{"formula": "YGa2", "sg": "P6/mmm", "case": "(0001) biaxial strain, ε = +3.6%", "xc": "PBEsol", "volume [Å³/atom]": 20, "experiment": "unstrained YGa2 (P6/mmm): volume = 21.05 Å³/atom (diffraction)"}
{"formula": "rock salt lithium chloride", "sg": "Fm-3m", "xc": "r2SCAN+D3(BJ)", "volume [Å³/atom]": 16, "experiment": "volume = 17.00 Å³/atom (diffraction)"}
{"formula": "Tl4TiSnF12", "sg": "P-3m1", "xc": "LDA", "volume [Å³/atom]": 15}
{"formula": "B2 PdIn", "xc": "r2SCAN", "volume [Å³/atom]": 17}